Computed values

* fluorite-type LaH₂, +1% biaxial strain in the (001) plane: DFT (PBEsol) density 5.303 g/cm³, mean distance to the nearest neighbour 2.429 Å, shortest distance from La to its first shell of neighbours 2.429 Å, longest distance from La to its first shell of neighbours 2.429 Å, strain normal to the (001) plane -1.228 % [experiment: unstrained LaH2 (fcc, Fm-3m): density 5.14 g/cm³]
* Mg2Cr(PO4)2 (P-1): r2SCAN+U density 3.29 g/cm³, energy above competing phases 9 meV/atom
* hexagonal LiCdBO₃: GW (G₀W₀@r2SCAN) calculated band gap 4.8 eV
* monoclinic SbB₃O₆ (C2): hybrid DFT (HSE06) formation energy -2.2 eV per atom
* rhombohedral TiTa₂C₂ (R3̄m): DFT (r2SCAN) phonon-limited resistivity at 300 K along the best direction in r2SCAN 13.69 μΩ cm, ratio of the highest to the lowest resistivity by direction in r2SCAN 1.04, phonon-limited resistivity at 77 K by Ziman's formula in r2SCAN 1.33 μΩ cm, rise of the phonon-limited resistivity with temperature at 300 K in r2SCAN 0.46 % per K, Drude lifetime of the electrons at 300 K 24.8 fs, plasma energy in r2SCAN 3.77 eV
* Fe5(PO4)3(OH) (P21): r2SCAN+U formation energy -2.0 eV per atom
* ZnSe: MS2 volume 23 Å³ per atom [experiment: volume 22.55 Å³/atom (diffraction)]
* orthorhombic TlAgS₂ (Pmc2₁): hybrid DFT (HSE06) calculated least direct gap 0.43 eV, density 6.06 g/cm³, energy above competing phases 6 meV/atom
* scheelite CaWO₄: DFT (PBE) volume 14 Å³ per atom [experiment: volume 13.03 Å³/atom (diffraction)]
* Cd3Al2Pb3C2 (P-6m2), at 3 GPa: DFT (LDA) density of states within about 0.2 eV of the Fermi level 0.414 states/eV per atom
* CrSi2O6 (P42/mnm): r2SCAN+U volume 8 Å³ per atom
* rhombohedral Cs₃O(CN) (R3c): DFT (r2SCAN) net magnetic moment 0.0 μB per atom